When CaCu3Ti4O12 (cubic A-site-ordered perovskite, Im-3, 40 atoms per cell, 290 K, neutron powder diffraction) is measured, the volume of the unit cell is 403.7 Å³.

When LiCoPO4 (Pnma, 28 atoms per cell, 298 K, diffraction) is measured, the volume of the unit cell is 282.5 Å³.

When TbP (NaCl type, Fm-3m, 8 atoms per cell) is measured, the volume of the unit cell is 183.8 Å³.

When Rb2NaFeF6 (Fm-3m, 40 atoms per cell, single crystal, 293 K, single-crystal X-ray diffraction) is measured, the volume of the unit cell is 605.9 Å³.

Researchers measured ZnPdF6 (R-3, hexagonal axes, Z = 3, diffraction) and found that its volume of the unit cell is 290.5 Å³.

Researchers measured KZnSb (P63/mmc, 6 atoms per cell) and found that its volume of the unit cell is 187.4 Å³.

When MgNi2Sn (Cu2AlMn type (L21), Fm-3m, Z = 4) is measured, the volume of the unit cell is 228 Å³.

When PuSi2Au2 (I4/mmm, Z = 2, diffraction) is measured, the volume of the unit cell is 184.2 Å³.

When Na2CuP4O12 (C2/c, 76 atoms per cell, diffraction) is measured, the volume of the unit cell is 960.2 Å³.

When C7H8N4S (P21, Z = 2, 296 K, diffraction) is measured, the volume of the unit cell is 419.8 Å³.

Researchers measured GdPdIn (Fe2P type, P-62m, Z = 3) and found that its volume of the unit cell is 196.9 Å³.

When Mn2TiO4 (β, cubic spinel, Fd-3m, Z = 8) is measured, the volume of the unit cell is 653.7 Å³.

When NaC3O6NH8S (P21/c, Z = 4, 298 K, diffraction) is measured, the volume of the unit cell is 755.1 Å³.

Researchers measured Cd3PCl3 (P-3m1, Z = 2, diffraction) and found that its volume of the unit cell is 359.9 Å³.

When Tm (hcp, P63/mmc, 2 atoms per cell, 293 K) is measured, the volume of the unit cell is 60.27 Å³.

Researchers measured Mn7SiO12 (braunite, I41/acd, 160 atoms per cell) and found that its volume of the unit cell is 1672 Å³.

When CuH15C6N2Cl3O (Pnma, 112 atoms per cell, 298 K, diffraction) is measured, the volume of the unit cell is 1109 Å³.

Researchers measured RbAlF4 (TlAlF4-related, P4/mbm, Z = 2) and found that its volume of the unit cell is 165 Å³.

Researchers measured KH2PO4 (tetragonal, I-42d, 32 atoms per cell, 298 K) and found that its volume of the unit cell is 387.3 Å³.

When MgB2 (hexagonal AlB2-type, P6/mmm, 3 atoms per cell, single crystal, single-crystal X-ray diffraction) is measured, the volume of the unit cell is 29 Å³.

Researchers measured BaWO4 (tetragonal, I41/a, 24 atoms per cell) and found that its volume of the unit cell is 406.2 Å³.

When BaYMn2O5 (P4/nmm, Z = 2, powder, X-ray diffraction) is measured, the volume of the unit cell is 235.8 Å³.

Researchers measured H6C6Br2O3 (C2/c, 136 atoms per cell, 293 K, diffraction) and found that its volume of the unit cell is 1744 Å³.

When PrSnPd (Pnma, 12 atoms per cell, diffraction) is measured, the volume of the unit cell is 279.1 Å³.